Rb2NaBiF6 (C2/m) | DFT (r2SCAN) | theoretical band gap E$_{g}$: 5.52 eV
orthorhombic Ta$_{3}$N$_{5}$(001)/trigonal Pr$_{2}$O$_{3}$(0001) | r2SCAN+rVV10 with HSE06 band edges (remark: 4f levels left out) | valence band offset ΔE$_{v}$ (positive if lower in Pr$_{2}$O$_{3}$): 1.19 eV | conduction band offset ΔE$_{c}$ (positive if lower in Pr$_{2}$O$_{3}$): -1.77 eV
Co2Ni (Cmcm), (100) surface, ending in Ni over Co and, on the other side, ending in Co over Co | DFT (r2SCAN) | avg. surface energy γ$_{s}$: 2.70 J m⁻² | mean surface stress (f$_{xx}$ + f$_{yy}$)/2 (tension positive): 1.7 N/m
Fe3Rh2 (R-3m) | DFT (r2SCAN) | E$_{f}$: -0.16 eV/atom
Nd$_{4}$N$_{2}$Se$_{3}$ (C2/c), for T = 600 K | DFT (r2SCAN) | lattice thermal conductivity κ$_{L}$ in the a direction: 1.0 W/mK | lattice thermal conductivity κ$_{l}$ in the b direction: 1.1 W/mK | lattice thermal conductivity along the c axis: 1.1 W/mK
CsTl$_{2}$CdF$_{5}$ (Immm) | DFT (r2SCAN) | volume per atom: 20.6 Å3/atom
Mg$_{8}$Pt$_{2}$Ge (Immm) | DFT (r2SCAN) | density of states at the Fermi level: 0.35 per eV per atom
ScFeSi (I4/mmm) | DFT (r2SCAN) | absorption cross section per unit volume of a small sphere in water from 400 to 700 nm: 18 μm²/μm³ | absorption cross section per unit volume of a small sphere in water from 700 to 1350 nm: 6.0 μm²/μm³
RhPd2Pt2 (R-3m) | DFT (r2SCAN) | V$_{zz}$(Rh): 1.36 ×10²¹ V/m² | Rh quadrupolar asymmetry parameter η$_{Q}$: 0.00 | V$_{zz}$(Pd): -1.32 ×10²¹ V/m² | Pd quadrupolar asymmetry parameter η$_{Q}$: 0.00 | magnitude of the Pd quadrupole coupling constant: 21.0 MHz | Pd NQR frequency ν$_{NQR}$ (highest line): 6.30 MHz
AlGaAs$_{2}$(001) with a Bi overlayer | DFT (r2SCAN) | specific interfacial energy: 0.698 J m⁻²
monocalcium aluminate-II | DFT (r2SCAN) | modulus of rigidity: 48.7 GPa | Young's modulus (Y): 124 GPa | transverse contraction ratio: 0.27 | density: 3.00 g/cm^3 | bulk modulus −V(∂P/∂V): 87.3 GPa | elastic anisotropy index Aᵁ: 0.39; vs experiment: density 2.98 g/cm³
Ti$_{4}$Ir$_{3}$Zn (Fmmm) | DFT (r2SCAN) | modulus of rigidity: 67.8 GPa | Young's modulus (Y): 183 GPa | transverse contraction ratio: 0.35 | density: 11.6 g/cm^3 | bulk modulus −V(∂P/∂V): 206 GPa | elastic anisotropy index Aᵁ: 0.53
Yb(IO$_{3}$)$_{3}$·2H$_{2}$O (P-1) | r2SCAN+rVV10 | stiffness matrix element C$_{24}$: 3.7 GPa | stiffness matrix element C$_{25}$: 1.7 GPa | stiffness matrix element C$_{26}$: 4.2 GPa | stiffness matrix element C$_{34}$: -8.9 GPa | stiffness matrix element C$_{35}$: 5.3 GPa | stiffness matrix element C$_{36}$: -3.7 GPa
BaSrV$_{4}$N$_{8}$ (P-31m) | r2SCAN shifted to the HSE06 gap | n$_{⊥c}$ (λ = 589 nm): 3.27 | n (E ∥ c, λ = 589 nm): 3.29
Mg2AgSn2 (Cmmm) | DFT (r2SCAN) | absorptive part of the interband relative permittivity at 3 eV: 5.9 | absorptive part of the interband relative permittivity at 5 eV: 2.6
Hf$_{2}$N$_{2}$S (P-3m1) | r2SCAN+rVV10 | density: 9.81 g/cm^3 | decomposition energy ΔE$_{d}$ (compound minus competing phases): 15 meV/atom | cohesive energy (E$_{coh}$): 7.25 eV/atom
CuNiFe$_{4}$O$_{8}$ (C2/m) | r2SCAN+U | avg. Bader charge (Cu): 1.22 e | avg. Bader charge (Ni): 1.33 e | avg. Bader charge (Fe): 1.87 e | avg. Bader charge (O): -1.26 e
In$_{2}$Ga$_{2}$SeTe$_{3}$ (R3m) | DFT-PBEsol | theoretical band gap E$_{g}$: 0.00 eV
ScMnCu$_{4}$In$_{2}$ (P4/mmm) | DFT (r2SCAN) | μ_Mn: 4.01 Bohr magnetons
Ag$_{2}$MnGaSe$_{4}$ (I-4) | r2SCAN+rVV10 | magnetization M: 0.50 Bohr magnetons per atom
tripotassium sodium disulfate (P-3m1) | DFT (r2SCAN) | convex hull distance ΔE$_{hull}$: 0.0 meV/atom | cohesive energy (E$_{coh}$): 4.34 eV/atom | density: 2.73 g/cm^3; vs experiment: density 2.7 g/cm³ (glaserite (aphthitalite))
NiIr$_{5}$ (P-6m2) | PET-OMat-S (machine-learned potential) | frequency of the lowest Γ-point optical mode (negative values denote imaginary frequencies): 49.52 cm-1
KRhF$_{4}$ (P2$_{1}$/c) | DFT (r2SCAN) | volume per atom: 14.2 Å3/atom
KGaTe$_{2}$ (I-42d) | DFT (r2SCAN) | frequency of the lowest Γ-point optical mode (negative values denote imaginary frequencies): 34.02 cm-1
CaNiPdO4 (Imma) | r2SCAN+U | convex hull distance ΔE$_{hull}$: 66 meV/atom | density: 5.21 g/cm^3
Li$_{6}$BrCl$_{5}$ (C2/m) | DFT (r2SCAN) | average Bader volume of Li: 3.7 Å3 | average Bader volume of Br: 34.3 Å3 | average Bader volume of Cl: 30.4 Å3
Lu$_{2}$CuO$_{4}$ (Cmce) | MACE-MPA-0 (machine-learned potential) | frequency of the lowest Γ-point optical mode (negative values denote imaginary frequencies): -179.3 cm-1
Pb2IrBiO6 (R-3) | SevenNet-l3i5 (machine-learned potential) | frequency of the lowest Γ-point optical mode (negative values denote imaginary frequencies): 62.25 cm-1
Si-Al-Mg-B-O-N glass (cation ratio Si:Al:Mg:B = 61:15:13:11, N/(N+O) = 0.46) | r2SCAN+rVV10 (remark: a learned potential made the glass) | v$_{L}$: 8.06 km/s | shear wave velocity: 4.66 km/s
I-42d CuAlS2(101) on P63/mmc MoTe2(0001) | r2SCAN+rVV10 with HSE06 band edges | valence band offset ΔE$_{v}$ (positive if lower in MoTe$_{2}$): -0.950 eV | conduction band offset ΔE$_{c}$ (positive if lower in MoTe$_{2}$): 0.977 eV
LuCoC$_{2}$ (Amm2) | RPBE | v$_{L}$: 5.63 km/s | shear wave velocity: 3.21 km/s | Debye characteristic temperature: 462 K; vs experiment: Debye temperature 444 K (orthorhombic CeNiC2-type, calorimetric, low temperature specific heat)
Dy2TeS2 (Immm), start: r²SCAN, carriers: holes | G0W0 from r2SCAN, with spin-orbit coupling where it matters, averaged at 300 K, over all directions (remark: without spin-orbit coupling) | average hole effective mass (G0W0): 0.51 m₀